When CdIn2ZrS6 (I41/amd) is calculated with r2SCAN+rVV10, the bulk modulus is 58 GPa.
We ran r2SCAN + SOC on holes in RbAlO2 (Fd-3m) and found that its highest power factor over relaxation time (300 K) is 36 ×10¹⁰ W/(m K² s), its highest power factor over relaxation time (600 K) is 57 ×10¹⁰ W/(m K² s) and its highest power factor over relaxation time (900 K) is 66 ×10¹⁰ W/(m K² s).
We ran r2SCAN+U+rVV10 and HSE06 on triclinic TiRbBr<sub>3</sub> (P-1, No. 2) and found that its strongest infrared line is 211 cm-1, its strongest infrared line's intensity is 131 km/mol, its total infrared intensity is 373 km/mol and its highest polar longitudinal frequency is 257 cm-1.
When monoclinic BiSrBS<sub>4</sub> (C2/m, No. 12) is calculated with DFT-HSE06, the computed band gap is 2.54 eV.
We ran r2SCAN-L on monoclinic Al<sub>4</sub>InAsPSb<sub>3</sub> (Cm, No. 8) and found that its volume is 26.9 Å³/atom.
When orthorhombic Mn<sub>2</sub>MgSe<sub>3</sub>(1 0 3) surface (Immm, No. 71) (Mn2MgSe3 termination above Mn2MgSe3) is calculated with DFT-r2SCAN, the outer atoms move out from slab middle (Se) is 0.09 Å, the outer atoms move out from slab middle (Mn) is -0.17 Å and the outer atoms move out from slab middle (Mg) is -0.14 Å.
When chlorine at an interstitial site in non-crystalline La<sub>18.18</sub>Si<sub>18.18</sub>O<sub>63.64</sub> (at.%) (mean of the individual site values, E<sub>F</sub> at the valence band top, Δμ = 0 relative to the Cl<sub>2</sub> molecule) is calculated with DFT-r2SCAN (remark: the same calculation in HSE06 failed its lab check; a learned potential made the glass), the formation energy (charge +1) is -0.13 eV, the formation energy (charge 0) is 0.74 eV and the formation energy (charge -1) is 1.09 eV.
We ran DFT-PBEsol on tetragonal InAuCu<sub>2</sub> (P4/mmm, No. 123) and found that its density of states within about 0.2 eV of the Fermi level is 0.269 states/eV per atom, its mean Fermi velocity is 11.00 10⁵ m/s, its shear modulus (Hill average) is 36.17 GPa, its Young's modulus (Hill average) is 99.82 GPa, its elastic constant C11 is 190.0 GPa and its elastic constant C12 is 98.98 GPa.
We ran DFT-PBEsol on K2Sn2Se5S (P1) (remark: doubtful) and found that its static dielectric constant is 13.1.
When perovskite VYO<sub>3</sub> (Pnma, No. 62) is calculated with r2SCAN+U, the mean Bader basin volume (Y) is 12.0 Å³, the mean Bader basin volume (V) is 7.8 Å³ and the mean Bader basin volume (O) is 12.2 Å³.
We ran r2SCAN+rVV10 on monoclinic Cd<sub>2</sub>MgTe<sub>3</sub> (Cc, No. 9) and found that its elastic constant (C44) is 11.6 GPa, its elastic constant (C55) is 11.6 GPa, its elastic constant (C66) is 15.3 GPa, its elastic constant (C15) is 5.2 GPa, its elastic constant (C25) is -5.3 GPa and its elastic constant (C35) is -0.1 GPa.
We ran DFT-r2SCAN on post-perovskite SnCaO<sub>3</sub> and found that its volume is 12.2 Å³/atom. In the lab, SnCaO3 (Pm-3m) shows a volume of 10.97 Å³/atom (diffraction).
When orthorhombic SnCSi (Imm2, No. 44) (+2.4% (001) biaxial strain) is calculated with TM, the computed band gap is 0.00 eV.
When a chemically disordered alloy of Sc<sub>x</sub>Bi<sub>1−x</sub>VO<sub>4</sub> (x = 0.75) (I4<sub>1</sub>/amd, No. 141) is calculated with DFT-r2SCAN, the mixing energy is 13.1 meV/atom, the interaction parameter is 0.418 eV per shared site, the density is 4.50 g/cm³ and the volume above Vegard's law is 0.2 %.
When tetragonal InNiMg<sub>5</sub> (P4/mmm, No. 123) (+1.5% (001) biaxial strain) is calculated with DFT-HSE06, the computed band gap is 0.00 eV.
We ran r2SCAN+D3(BJ) on trigonal GaIn<sub>7</sub>Se<sub>4</sub>S<sub>4</sub> (P3m1, No. 156) (uniaxial strain ∥ [0001]: +1.5%, transverse dimensions constant) and found that its mean electron effective mass is 0.20 m_e.
We ran DFT-r2SCAN on cubic InPd<sub>7</sub> (Fm-3m, No. 225) and found that its shear modulus is 45.0 GPa, its Young's modulus is 124 GPa, its Poisson ratio is 0.38, its density is 11.6 g/cm³, its hydrostatic bulk modulus is 174 GPa and its universal anisotropy index is 1.5.
When amorphous La41Al28Hf17Si14 oxide is calculated with r2SCAN+rVV10 (remark: a learned potential made the glass), the density is 5.64 g/cm³.
We ran DFT-r2SCAN on orthorhombic ZnCaOS (Pca2<sub>1</sub>, No. 29) and found that its electron mass (along b) is 0.29 m_e, its electron mass (along c) is 0.41 m_e and its electron mass (along a) is 0.42 m_e.
When electrons as charge carriers in monoclinic Y<sub>2</sub>SrF<sub>8</sub> (C2/m, No. 12) is calculated with r2SCAN + SOC, the highest power factor over relaxation time (300 K) is 3.9 ×10¹⁰ W/(m K² s), the highest power factor over relaxation time (600 K) is 9.9 ×10¹⁰ W/(m K² s) and the highest power factor over relaxation time (900 K) is 16 ×10¹⁰ W/(m K² s).
When cubic Ru<sub>6</sub>Zr<sub>2</sub>B (Fm-3m, No. 225) is calculated with DFT-r2SCAN, the reflectance (450 nm) is 51 %, the reflectance (550 nm) is 57 %, the reflectance (633 nm) is 52 % and the reflectance (650 nm) is 51 %.
When trigonal GaHf<sub>3</sub>CN (P-3m1, No. 164) is calculated with DFT-r2SCAN, the mean Bader charge (Hf) is 1.77 e, the mean Bader charge (Ga) is -1.12 e, the mean Bader charge (C) is -2.17 e and the mean Bader charge (N) is -2.01 e.
We ran r2SCAN+rVV10 on monoclinic PaNdBa<sub>2</sub>As<sub>4</sub> (P2/m, No. 10) and found that its nearest neighbours (Pa–As) is 2.85 Å, its nearest neighbours (Nd–As) is 3.02 Å and its nearest neighbours (Ba–As) is 3.26 Å.
When a vacancy on the lanthanum sublattice in monoclinic Al<sub>2</sub>La<sub>4</sub>O<sub>9</sub> (P2<sub>1</sub>/c, No. 14) (Wyck. 4e, frac. coords [0.17, 0.63, 0.57]) is calculated with r2SCAN with HSE06 band edges (remark: further charges may be stable), the zero phonon line (electron capture at charge 0) is 3.89 eV, the relaxation energy (electron capture at charge 0) is 1.48 eV, the emission peak if radiative (electron capture at charge 0) is 2.41 eV and the emission width at 300 K (electron capture at charge 0) is 0.86 eV.
When monoclinic Sn<sub>4</sub>Fe<sub>2</sub>Sc<sub>3</sub> (C2/m, No. 12) is calculated with DFT-r2SCAN, the electrons per atom (filled shells, Sn 5p) is 3.1 and the band centre from the Fermi level (filled shells, Sn 5p) is -2.80 eV.
When Hf2InP (R3m) is calculated with DFT-r2SCAN, the field gradient Vzz (In) is -21.7 ×10²¹ V/m², the field gradient's asymmetry (In) is 0.00, the quadrupole coupling size (In) is 404 MHz, the highest NQR line (In) is 67.4 MHz, the field gradient Vzz (P) is 0.86 ×10²¹ V/m² and the field gradient's asymmetry (P) is 0.00.
We ran DFT-r2SCAN on tetragonal CuPd<sub>3</sub>Fe<sub>2</sub> (P4/mmm, No. 123) and found that its mean Bader basin volume (Fe) is 11.0 Å³, its mean Bader basin volume (Pd) is 16.1 Å³ and its mean Bader basin volume (Cu) is 11.3 Å³.
When monoclinic ScBaF<sub>5</sub> (C2/c, No. 15) is calculated with DFT-r2SCAN, the mean electron effective mass is 15.00 m_e.
We ran HSE06 + SOC on holes in CaLu2O4 (Fd-3m) and found that its highest power factor over relaxation time (300 K) is 48 ×10¹⁰ W/(m K² s) and its highest power factor over relaxation time (600 K) is 55 ×10¹⁰ W/(m K² s).
When tetragonal AlZnIr<sub>2</sub>Co<sub>2</sub>V<sub>2</sub> (P-4m2, No. 115) is calculated with DFT-r2SCAN, the field gradient Vzz (Co) is 0.68 ×10²¹ V/m², the quadrupole coupling size (Co) is 6.93 MHz, the highest NQR line (Co) is 1.45 MHz, the field gradient Vzz (Zn) is 0.18 ×10²¹ V/m² and the field gradient's asymmetry (Zn) is 0.00.
We ran r2SCAN+U on monoclinic Cu<sub>2</sub>Sr<sub>2</sub>TeO<sub>6</sub>Br<sub>2</sub> (P2<sub>1</sub>/c, No. 14) and found that its quadrupole coupling size (Br) is 36.0 MHz and its highest NQR line (Br) is 19.2 MHz.
When a beryllium substitutional on boron in monoclinic B<sub>4</sub>C (Cm, No. 8) is calculated with r2SCAN, against HSE06's band edges, the defect's donor level, below the conduction-band bottom is 2.51 eV, the defect's deepest level, from the nearer band edge is 1.73 eV and the dopant acceptor level above the valence-band top is 2.07 eV.